Ga2SiF6 (Pnnm, orthorhombic); r²SCAN; Cv(50 K) 63.9 J/(mol K); Cv(100 K) 100.8 J/(mol K); Cv(200 K) 152.1 J/(mol K); Cv(298 K) 180.9 J/(mol K); Cv(600 K) 210.6 J/(mol K); Cv(1000 K) 219.6 J/(mol K)
6H-perovskite Ba3YRu2O9; r²SCAN; Cv(50 K) 74 J/(mol K); Cv(100 K) 158 J/(mol K); Cv(200 K) 258 J/(mol K); Cv(298 K) 306 J/(mol K); Cv(600 K) 354 J/(mol K); Cv(1000 K) 366 J/(mol K)
copper gold indium sulfide CuAuIn2S4 (Fmm2, orthorhombic); r²SCAN; Cv(50 K) 72.0 J/(mol K); Cv(100 K) 119.2 J/(mol K); Cv(200 K) 168.0 J/(mol K); Cv(298 K) 184.0 J/(mol K); Cv(600 K) 195.2 J/(mol K); Cv(1000 K) 198.4 J/(mol K)
Ba4SeS3 (Cmmm, orthorhombic); r2SCAN+rVV10; Cv(50 K) 86.4 J/(mol K); Cv(100 K) 152.0 J/(mol K); Cv(200 K) 184.8 J/(mol K); Cv(298 K) 192.8 J/(mol K); Cv(600 K) 197.6 J/(mol K); Cv(1000 K) 199.2 J/(mol K)
Ba3Sr3Bi2N2 (P63/mmc); r2SCAN+rVV10; Cv(50 K) 128 J/(mol K); Cv(100 K) 186 J/(mol K); Cv(200 K) 225 J/(mol K); Cv(298 K) 237 J/(mol K); Cv(600 K) 246 J/(mol K); Cv(1000 K) 248 J/(mol K)
ZnCo2SbO6 (P1, triclinic); r2SCAN+U; Cv(50 K) 24 J/(mol K); Cv(100 K) 74 J/(mol K); Cv(200 K) 151 J/(mol K); Cv(298 K) 192 J/(mol K); Cv(600 K) 232 J/(mol K); Cv(1000 K) 243 J/(mol K)
rubidium silver tantalum sulfide Rb2AgTaS4 (Fddd, orthorhombic); r2SCAN+rVV10; Cv(50 K) 86.4 J/(mol K); Cv(100 K) 132.8 J/(mol K); Cv(200 K) 171.2 J/(mol K); Cv(298 K) 184.8 J/(mol K); Cv(600 K) 195.2 J/(mol K); Cv(1000 K) 198.4 J/(mol K)
Ca2MgBiN (P4/mmm); r²SCAN; Cv(50 K) 30.5 J/(mol K); Cv(100 K) 67.0 J/(mol K); Cv(200 K) 101.0 J/(mol K); Cv(298 K) 112.5 J/(mol K); Cv(600 K) 121.5 J/(mol K); Cv(1000 K) 123.5 J/(mol K)
Mo2N (P63/mmc); r²SCAN; Cv(50 K) 7.5 J/(mol K); Cv(100 K) 27.3 J/(mol K); Cv(200 K) 50.7 J/(mol K); Cv(298 K) 61.5 J/(mol K); Cv(600 K) 70.8 J/(mol K); Cv(1000 K) 73.5 J/(mol K) [lab value: Mo2N (phase not stated): heat capacity 60.3 J/(mol K) (294 K, approximate value)]
K2Mn3V2O8(CO3) (P63/m); r2SCAN+U; Cv(50 K) 65 J/(mol K); Cv(100 K) 175 J/(mol K); Cv(200 K) 294 J/(mol K); Cv(298 K) 352 J/(mol K); Cv(600 K) 428 J/(mol K); Cv(1000 K) 454 J/(mol K)
chromium (Cr) (Im-3m, cubic); r²SCAN; Cv(50 K) 2.0 J/(mol K); Cv(100 K) 10.5 J/(mol K); Cv(200 K) 19.6 J/(mol K); Cv(298 K) 22.3 J/(mol K); Cv(600 K) 24.3 J/(mol K); Cv(1000 K) 24.7 J/(mol K) [lab value: heat capacity 5.55 cal/(mol K) (298.16 K)]
SrSiO3 (Pna21); r²SCAN; Cv(50 K) 17.0 J/(mol K); Cv(100 K) 40.5 J/(mol K); Cv(200 K) 69.5 J/(mol K); Cv(298 K) 87.0 J/(mol K); Cv(600 K) 110.5 J/(mol K); Cv(1000 K) 119.0 J/(mol K) [lab value: SrSiO3 (C2/c): heat capacity 88.5 J/(mol K) (298.15 K, evaluated compilation)]